DFT results

In2SnBi (P4mm) by r2SCAN+rVV10 → calculated Eg 0.00 eV
barium orthoplumbate (Pbam) by HSE12 → calculated Eg 3.12 eV [measured: Ba2PbO4 (tetragonal, I4/mmm): band gap = 1.7 eV (powder)]
Mn₂P₂S₇ (C2) by HSE06 → calculated Eg 2.95 eV
ferric oxide (C2/c) by r2SCAN+U → calculated Eg 1.88 eV [measured: Fe2O3 (hematite (corundum type), R-3c): band gap = 2.0 eV (literature experiment)]
CrO(PO4) (Pnma) by r2SCAN+U → calculated Eg 1.72 eV
Rb₇O₂BrCl₂ (Imm2) by HSE06 → calculated Eg 2.03 eV
K₃Li₂RhF₉ (P-3m1) by HSE06 → calculated Eg 2.22 eV
HfNb(PO₄)₃ (R3c) by HSE06 → calculated Eg 4.68 eV
Ca₆Te₅Se (C2/m) by HSE06 → calculated Eg 2.33 eV
CoPdB₂ (Pmc2₁), 1 + 1 superlattice by AM05 → calculated Eg 0.00 eV
Ir7Ga (Fm-3m) by r2SCAN → calculated Eg 0.00 eV
Mo₂TaNbAs₆ (Cm) by HSE06 → calculated Eg 0.00 eV